According to HSE06, CuV3O9 in C2/c, No. 15 has a computed smallest direct gap of 2.26 eV.
At the HSE06 level, AmVO4 in Fddd, No. 70 shows a computed smallest direct gap of 3.11 eV.
At the GW (G0W0@r²SCAN) level, ZnMoO4 in P-1 shows a computed smallest direct gap of 6.00 eV, a Z_VBM of 0.76, a QP weight at the CBM of 0.79, a computed SOC-corrected band gap of 5.93 eV and a computed SOC-corrected minimum direct gap of 5.99 eV. Experiment gives ZnMoO4 (P-1) an optical gap of 3.96 eV (roughly, as the cut-off of a 2 mm thickness, at an unstated temperature, by optical transmission, on a single crystal).
At the r²SCAN+U level, Li2GaVO4 in P-1, No. 2 shows a computed smallest direct gap of 1.52 eV.
At the HSE06 level, beta-chromium phosphate shows a computed smallest direct gap of 4.40 eV.
At the HSE06 level, TlAsS2 in P21/c, No. 14 shows a computed smallest direct gap of 2.39 eV, a computed SOC-corrected band gap of 2.10 eV and a computed SOC-corrected minimum direct gap of 2.29 eV. When it is measured, the band gap is 2.25 eV (lorandite, single crystal, polarized optical spectroscopy) and the band gap is 1.8 eV (lorandite).
At the HSE06 level, stannite Ag2CdSnS4 shows a computed smallest direct gap of 1.31 eV, a computed SOC-corrected band gap of 1.29 eV and a computed SOC-corrected minimum direct gap of 1.29 eV.
According to HSE06, MoO3 in P63/m has a computed smallest direct gap of 4.45 eV and a computed SOC-corrected band gap of 4.31 eV. Experimentally, MoO3 (orthorhombic alpha-MoO3, Pnma) has a smallest direct gap of 3.2 eV (nanostructure, diffuse reflectance spectroscopy) and a band gap of 3.2 eV.
At the r²SCAN+U level, Rb2FeNpO6 in Fm-3m, No. 225 shows a computed smallest direct gap of 0.81 eV and a computed SOC-corrected band gap of 0.62 eV.
According to HSE06, lithium tin trichloride in R3c, No. 161 has a computed smallest direct gap of 4.65 eV.
According to HSE06, SrMgSn2Se4 in P2/m, No. 10 has a computed smallest direct gap of 0.80 eV, a computed SOC-corrected band gap of 0.76 eV and a computed SOC-corrected minimum direct gap of 0.76 eV.
According to HSE06, C10H10N2O3 in P21, No. 4 has a computed smallest direct gap of 4.66 eV and a computed SOC-corrected band gap of 4.64 eV.
At the r²SCAN+U level, MgNiAl4O8 in R3m, No. 160 shows a computed smallest direct gap of 4.22 eV.
At the HSE06 level, C12H11N3O4 in P21, No. 4 shows a computed smallest direct gap of 2.74 eV and a computed SOC-corrected band gap of 2.74 eV.
According to HSE06, HfGeTe4 in Cmc21, No. 36 has a computed smallest direct gap of 0.76 eV.
At the HSE06 level, BeCN2 in Pnma shows a computed smallest direct gap of 3.33 eV.
At the r2SCAN level, Sc3MoN5 in Pnma, No. 62 shows a computed smallest direct gap of 1.70 eV.
According to r²SCAN+U, iseite (Mn2Mo3O8) has a computed smallest direct gap of 1.98 eV.
According to r²SCAN+U, CdNpMoO6 in P42nm, No. 102 has a computed smallest direct gap of 0.48 eV and a computed SOC-corrected band gap of 0.28 eV.
At the r2SCAN level, low-temperature monoclinic BaBiO3 in P21/c shows a computed smallest direct gap of 1.29 eV and a computed SOC-corrected band gap of 0.23 eV.
At the HSE06 level, C18H30F2O2P2 in P-1, No. 2 shows a computed smallest direct gap of 4.00 eV and a computed SOC-corrected band gap of 3.98 eV.
According to HSE06, Tl4ScIn3S8 in Cc, No. 9 has a computed smallest direct gap of 2.57 eV.
At the HSE06 level, CsTl2ZnCl5 in I4/mcm, No. 140 shows a computed smallest direct gap of 4.38 eV, a computed SOC-corrected band gap of 4.11 eV and a computed SOC-corrected minimum direct gap of 4.11 eV.
According to HSE06, TeSeI2 in Cm has a computed smallest direct gap of 1.09 eV, a computed SOC-corrected band gap of 0.48 eV and a computed SOC-corrected minimum direct gap of 0.76 eV.